| Formula | Space group | Case | Functional | Remark | Result | measured |
|---|---|---|---|---|---|---|
| matlockite-type BaFCl | P4/nmm | - | PET-OMAD-S (machine-learned potential) | - | VRH shear modulus G 19.00 GPa; Young's modulus (Voigt–Reuss–Hill average) 49.92 GPa; c11 71.53 GPa; c12 26.44 GPa; c13 35.70 GPa; c33 63.06 GPa | C11 = 71.9 GPa (sound velocities), C12 = 28.2 GPa (sound velocities), C13 = 31.9 GPa (sound velocities), C33 = 65.6 GPa (sound velocities) |
| PtCuAl | Imm2 | - | PET-OMAD-S (machine-learned potential) | - | VRH shear modulus G 60.93 GPa; Young's modulus (Voigt–Reuss–Hill average) 163.6 GPa; Poisson's ratio from the Hill-averaged bulk and shear moduli 0.343; polycrystalline longitudinal sound velocity 4.638 km s⁻¹; transverse sound velocity vt of the polycrystalline aggregate 2.269 km s⁻¹; Debye temperature derived from elastic moduli 319.8 K | - |
| O3-NaRhO2 | R-3m | - | PET-OMAD-S (machine-learned potential) | - | VRH shear modulus G 66.95 GPa; Young's modulus (Voigt–Reuss–Hill average) 170.3 GPa; c11 271.2 GPa; c12 98.24 GPa; c13 71.03 GPa; c33 152.1 GPa | - |
| hexagonal tantalum diboride | - | - | PET-OMat-S (machine-learned potential) | - | VRH shear modulus G 200.4 GPa; Young's modulus (Voigt–Reuss–Hill average) 489.3 GPa; c11 593.9 GPa; c12 134.1 GPa; c13 197.3 GPa; c33 406.7 GPa | shear modulus = 228 GPa (powder), Young's modulus = 550 GPa |
| tetragonal K2CdCl4 | I4/mmm | - | PBEsol | - | VRH shear modulus G 9.09 GPa; Young's modulus (Voigt–Reuss–Hill average) 24.15 GPa; c11 45.30 GPa; c12 9.02 GPa; c13 14.77 GPa | - |
| rock-salt PbSe | Fm-3m | - | PET-OMAD-S (machine-learned potential) | - | VRH shear modulus G 21.63 GPa; Young's modulus (Voigt–Reuss–Hill average) 56.38 GPa; c11 123.7 GPa; c12 9.79 GPa; c44 9.78 GPa; Poisson's ratio from the Hill-averaged bulk and shear moduli 0.303 | shear modulus = 25.9 GPa (clausthalite), Young's modulus = 65.2 GPa (300 K, from measured sound speeds, ultrasonic pulse-echo), C11 = 124 GPa (300 K), C12 = 19.3 GPa (300 K), C44 = 15.9 GPa (300 K), Poisson's ratio = 0.29 (300 K, ultrasonic pulse-echo) |
| rhombohedral Mg3Cd4O7 | R3m | - | MACE-MPA-0 (machine-learned potential) | - | VRH shear modulus G 24.45 GPa; Young's modulus (Voigt–Reuss–Hill average) 67.31 GPa; c11 127.8 GPa; c12 61.92 GPa; c13 66.49 GPa; c33 184.9 GPa | - |
| trigonal CdZnO2 | P3m1 | - | PBEsol | - | VRH shear modulus G 24.24 GPa; Young's modulus (Voigt–Reuss–Hill average) 67.99 GPa; c11 142.8 GPa; c12 92.50 GPa; c13 97.75 GPa; c33 200.3 GPa | - |
| Ag2Ga3 | P-3m1 | - | PET-OMat-S (machine-learned potential) | - | VRH shear modulus G 8.32 GPa; Young's modulus (Voigt–Reuss–Hill average) 23.96 GPa; c11 79.87 GPa; c12 57.97 GPa; c13 54.99 GPa; c33 93.63 GPa | - |
| trigonal In3P2Sb | P3m1 | - | PET-OMAD-S (machine-learned potential) | - | VRH shear modulus G 24.25 GPa; Young's modulus (Voigt–Reuss–Hill average) 63.22 GPa; c11 86.93 GPa; c12 37.50 GPa; c13 32.14 GPa; c33 106.1 GPa | - |
| cubic WRu2In | Fm-3m | using the WRu2Al cell parameters | PET-MAD-S 1.6 (machine-learned potential) | - | VRH shear modulus G 83.28 GPa; Young's modulus (Voigt–Reuss–Hill average) 231.3 GPa; c11 394.3 GPa; c12 323.3 GPa; c44 145.6 GPa; Poisson's ratio from the Hill-averaged bulk and shear moduli 0.389 | - |
| LuPd2Sn | Fm-3m | - | PET-OMAD-S (machine-learned potential) | - | VRH shear modulus G 31.18 GPa; Young's modulus (Voigt–Reuss–Hill average) 86.11 GPa; c11 142.8 GPa; c12 109.2 GPa; c44 47.12 GPa; Poisson's ratio from the Hill-averaged bulk and shear moduli 0.381 | - |
| rhombohedral tetraaluminium tricarbide | - | - | PET-OMAD-S (machine-learned potential) | - | VRH shear modulus G 105.6 GPa; Young's modulus (Voigt–Reuss–Hill average) 260.1 GPa; c11 310.3 GPa; c12 132.0 GPa; c13 53.65 GPa; c33 355.9 GPa | - |
| triclinic ScInGeSiO7 | P1 | - | MACE-MPA-0 (machine-learned potential) | - | VRH shear modulus G 54.55 GPa; Young's modulus (Voigt–Reuss–Hill average) 144.7 GPa; highest Gamma-point phonon wavenumber of the calculated cell 1004 cm⁻¹; In2GeSiO7–Sc2GeSiO7 mixing energy (Cm endmembers as reference) 9.720 meV per atom; Poisson's ratio from the Hill-averaged bulk and shear moduli 0.326; polycrystalline longitudinal sound velocity 6.905 km s⁻¹ | - |
| rhombohedral RbBiS2 | R-3m | - | PET-OMAD-S (machine-learned potential) | - | VRH shear modulus G 23.27 GPa; Young's modulus (Voigt–Reuss–Hill average) 58.36 GPa; c11 73.42 GPa; c12 19.16 GPa; c13 25.68 GPa; c33 67.90 GPa | - |
| In2GaNAs2 | P3m1 | - | PET-OMat-S (machine-learned potential) | - | VRH shear modulus G 27.77 GPa; Young's modulus (Voigt–Reuss–Hill average) 72.67 GPa; c11 102.2 GPa; c12 40.07 GPa; c13 38.57 GPa; c33 134.7 GPa | - |
| rock-salt strontium monoxide | Fm-3m | - | r2SCAN | - | VRH shear modulus G 60.23 GPa; Young's modulus (Voigt–Reuss–Hill average) 148.8 GPa; c11 184.7 GPa; c12 47.95 GPa; c44 55.32 GPa; Poisson's ratio from the Hill-averaged bulk and shear moduli 0.235 | shear modulus = 59 GPa (cubic, 293 K, polycrystal average from single-crystal data), Young's modulus = 143 GPa (cubic, 293 K, polycrystal average from single-crystal data), C11 = 160.1 GPa (rock salt, single crystal), C12 = 43.5 GPa (rock salt, single crystal), C44 = 59 GPa (rock salt, single crystal), Poisson's ratio = 0.21 (cubic, polycrystal, 293 K) |
| matlockite-type PbFBr | - | - | PET-OMAD-S (machine-learned potential) | - | VRH shear modulus G 16.56 GPa; Young's modulus (Voigt–Reuss–Hill average) 44.01 GPa; c11 73.40 GPa; c12 40.08 GPa; c13 35.56 GPa; c33 41.16 GPa | - |
| indium monophosphide (InP) | - | - | PBEsol | - | VRH shear modulus G 32.28 GPa; Young's modulus (Voigt–Reuss–Hill average) 83.42 GPa; c11 94.72 GPa; c12 53.02 GPa; c44 43.27 GPa | shear modulus = 36.5 GPa (zincblende, isotropic polycrystal average), Young's modulus = 93.8 GPa (zincblende, isotropic polycrystal average), C11 = 101.1 GPa (zincblende, 300 K), C12 = 57.3 GPa (zinc blende, 300 K), C44 = 45.6 GPa (298 K) |
| SiSe2 | P41212 | - | PET-OMAD-S (machine-learned potential) | - | VRH shear modulus G 16.14 GPa; Young's modulus (Voigt–Reuss–Hill average) 37.20 GPa; c11 52.06 GPa; c12 3.55 GPa; c13 9.64 GPa; c33 21.23 GPa | - |
| IrV3O8 | C2/m | - | MACE-MPA-0 (machine-learned potential) | - | VRH shear modulus G 81.23 GPa; Young's modulus (Voigt–Reuss–Hill average) 216.0 GPa; Poisson's ratio from the Hill-averaged bulk and shear moduli 0.329; polycrystalline longitudinal sound velocity 7.180 km s⁻¹; transverse sound velocity vt of the polycrystalline aggregate 3.622 km s⁻¹; Debye temperature derived from elastic moduli 550.9 K | - |
| cubic TaWNbRu | F-43m | - | MACE-MPA-0 (machine-learned potential) | - | VRH shear modulus G 111.7 GPa; Young's modulus (Voigt–Reuss–Hill average) 300.8 GPa; c11 492.4 GPa; c12 244.8 GPa; c44 104.3 GPa; Poisson's ratio from the Hill-averaged bulk and shear moduli 0.347 | - |
| hexagonal AlCu | P63/mmc | - | EAM (force field) | doubtful: it relaxed to a cell whose proportions differ from the given one's by over 8% | VRH shear modulus G 31.48 GPa; Young's modulus (Voigt–Reuss–Hill average) 85.31 GPa; c11 135.6 GPa; c12 82.84 GPa; c13 68.23 GPa; c33 175.6 GPa | AlCu (body-centred orthorhombic): Young's modulus = 138 GPa |
| rock-salt ScN | Fm-3m | at 1.5 GPa | PET-OMAD-S (machine-learned potential) | - | VRH shear modulus G 167.1 GPa; Young's modulus (Voigt–Reuss–Hill average) 391.1 GPa; c11 421.7 GPa; c12 85.48 GPa; c44 166.4 GPa; Poisson's ratio from the Hill-averaged bulk and shear moduli 0.170 | - |